Calculated properties

AgBiIn$_4$S$_8$ (R3m, No. 160) by r2SCAN => strongest infrared line 200 cm-1, strongest infrared line's intensity 2567 km/mol, total infrared intensity 6159 km/mol, highest polar longitudinal frequency 342 cm-1
Gd5Tc2O12 (C2/m) by r2SCAN => electrons per atom (filled shells, O 2p) 4.9, band centre from the valence band top (filled shells, O 2p) -3.39 eV
Dy$_2$W$_3$O$_{12}$ (C2/c, No. 15), for T = 600 K by r2SCAN => cubic forces at classical thermal displacements percent of harmonic 19, four phonon percent of heat carrying phonons scattering 12, tunnelling percent of conductivity 45
SrPd4Pt2 (I4/mmm) by r2SCAN (remark: metallic, and in good metals electrons carry most of the heat) => bulk over shear modulus 3.17, longitudinal sound speed 4.18 km/s, transverse sound speed 1.97 km/s, mean sound speed 2.22 km/s, Debye temperature 255 K, minimum lattice thermal conductivity 0.67 W/(m K)
V$_2$CPb (P6$_3$/mmc, No. 194) by r2SCAN => volume 14.3 Å³/atom
Sc8C3O4N (R-3m) by r2SCAN (remark: metallic, and in good metals electrons carry most of the heat) => bulk over shear modulus 1.34, longitudinal sound speed 9.29 km/s, transverse sound speed 5.68 km/s, mean sound speed 6.27 km/s, Debye temperature 822 K, minimum lattice thermal conductivity 2.2 W/(m K)
Mg$_8$Pd$_2$Ag$_4$SnSi (C2/m, No. 12), at 9 GPa by r2SCAN => density of states within about 0.4 eV of the Fermi level 0.254 states/eV per atom
HfZr$_4$Ge$_4$ (P4$_1$2$_1$2, No. 92) by r2SCAN => states at Fermi level with spin-orbit coupling 0.60 per eV per atom
In$_x$Ga$_{1-x}$As (x = 0.6875)/In$_{0.9375}$Al$_{0.0625}$As$_{0.3125}$P$_{0.6875}$ interface, pseudomorphic on InP(001) by HSE06 with spin–orbit coupling => electron barrier from the first layer into the second 0.345 eV, hole barrier from the first layer into the second 0.327 eV, theoretical first layer's gap 0.477 eV, theoretical second layer's gap 1.149 eV
(0001)-oriented Ta$_2$Nb$_5$ surface (R$\bar{3}$m, No. 166), 13.3-Å-thick slab by HSE06 (remark: doubtful: it includes the strain energy of another functional's geometry) => surface energy 2.89 J/m2
non-crystalline Al$_{0.39}$Zn$_{0.35}$In$_{0.26}$O$_{1.32}$ by r2SCAN+rVV10 (remark: a learned potential made the glass) => harmonic heat capacity (100 K) 0.206 J/(g K), harmonic heat capacity (150 K) 0.310 J/(g K), harmonic heat capacity (200 K) 0.393 J/(g K), harmonic heat capacity (250 K) 0.457 J/(g K), harmonic heat capacity (300 K) 0.505 J/(g K), harmonic heat capacity (400 K) 0.568 J/(g K)
BaFeNiAs$_2$ (I$\bar{4}$m2, No. 119) by r2SCAN => log moment slope with log volume 0.51, hydrostatic bulk modulus 66.2 GPa
SrAuGa$_2$Al (Imm2, No. 44) by r2SCAN => states at the Fermi level per eV per atom of its element (Sr 4d) 0.32, states at the Fermi level per eV per atom of its element (Au 5d) 0.077, states at the Fermi level per eV per atom of its element (Ga 4s) 0.045, states at the Fermi level per eV per atom of its element (Ga 4p) 0.30, states at the Fermi level per eV per atom of its element (Al 3p) 0.28
Y$_6$BiSb$_3$Se$_2$ (C2/m, No. 12) by r2SCAN+rVV10 => states at the Fermi level per eV per atom of its element (Y 4d) 0.49, states at the Fermi level per eV per atom of its element (Bi 6s) 0.003, states at the Fermi level per eV per atom of its element (Bi 6p) 0.11, states at the Fermi level per eV per atom of its element (Sb 5s) 0.003, states at the Fermi level per eV per atom of its element (Sb 5p) 0.088, states at the Fermi level per eV per atom of its element (Se 4p) 0.054
Na$_4$UO$_5$ (I4/m, No. 87) by HSE06 => theoretical least direct gap 4.15 eV, theoretical band gap with spin-orbit coupling 3.73 eV
La$_2$Rh$_5$As$_2$ (P4/mmm, No. 123) by r2SCAN => resistivity times mean free path along worst axis 31.6 ×10⁻¹⁶ Ω m²
ZnWO4 (P2/c), O vacancy, site 4g at 0.28 0.39 0.06 by r2SCAN with HSE06 band edges (remark: further charges may be stable) => emission width at 300 K (hole capture at charge +1) 0.68 eV
NiPt2 (P-3m1) by r2SCAN => electrons per atom (filled shells, Ni 3d) 8.6, band centre from the Fermi level (filled shells, Ni 3d) -2.61 eV, electrons per atom (filled shells, Pt 5d) 9.0, band centre from the Fermi level (filled shells, Pt 5d) -3.64 eV
cubic BaNbO$_3$, at 2 GPa by vdW-DF2 => volume 14.6 Å³/atom; vs measured: BaNbO3 (Pm-3m) at ambient pressure: volume = 13.18 Å³/atom (diffraction)
Ba5Mg4Au4 (I4/m) by r2SCAN => formation energy -0.52 eV/atom
Ag$_3$Sn$_2$GeTe$_6$ (C2/m, No. 12) by r2SCAN+rVV10 => elastic constant (C46) -3.1 GPa
Cu$_7$P (Fm$\bar{3}$m, No. 225), spin-unpolarized by r2SCAN+rVV10 => formation energy 0.02 eV/atom
wurtzite AlN (P6$_3$mc, No. 186), $\mathrm{Ca_{Al}}$-$\mathrm{Hf_{Al}}$ complex by PBE0 => binding energy (positive if they attract) (Ca_Al(+1) + Hf_Al(+1) → Ca_Al–Hf_Al(+2)) -0.09 eV, binding energy (positive if they attract) (Ca_Al(0) + Hf_Al(+1) → Ca_Al–Hf_Al(+1)) 0.21 eV, binding energy (positive if they attract) (Ca_Al(-1) + Hf_Al(+1) → Ca_Al–Hf_Al(0)) 0.61 eV, binding energy (positive if they attract) (Ca_Al(-1) + Hf_Al(0) → Ca_Al–Hf_Al(-1)) 0.21 eV
Ba$_2$GeTe$_5$ (Cm, No. 8) by r2SCAN+rVV10 => vibrational free energy (50 K) 15 meV/atom, vibrational free energy (100 K) 5 meV/atom, vibrational free energy (200 K) -30 meV/atom, vibrational free energy (298 K) -77 meV/atom, vibrational free energy (600 K) -265 meV/atom, vibrational free energy (1000 K) -574 meV/atom